{"formula": "KS9", "sg": "C2", "xc": "r²SCAN+rVV10", "volume [Å³/atom]": 27}
{"formula": "ScInTeO6", "sg": "P321", "xc": "r²SCAN", "volume [Å³/atom]": 12}
{"formula": "PbLi2GeS3Se", "sg": "Cm", "xc": "r²SCAN", "volume [Å³/atom]": 22}
{"formula": "La3Y3Zn3AlGa2", "sg": "Imm2", "xc": "r²SCAN", "volume [Å³/atom]": 25}
{"formula": "GaCdON", "sg": "Pmc2_1", "xc": "r²SCAN", "volume [Å³/atom]": 14}
{"formula": "B3 BeTe", "xc": "MACE-MPA-0 (machine-learned potential)", "volume [Å³/atom]": 23}
{"formula": "Na3H2At", "sg": "I4/mmm", "case": "+1% biaxial strain in the (001) plane", "xc": "r²SCAN+rVV10", "volume [Å³/atom]": 21}
{"formula": "thortveitite-type Mn2P2O7", "sg": "C2/m", "xc": "r²SCAN+U", "volume [Å³/atom]": 12, "expt.": "volume 11.45 Å³/atom (diffraction)"}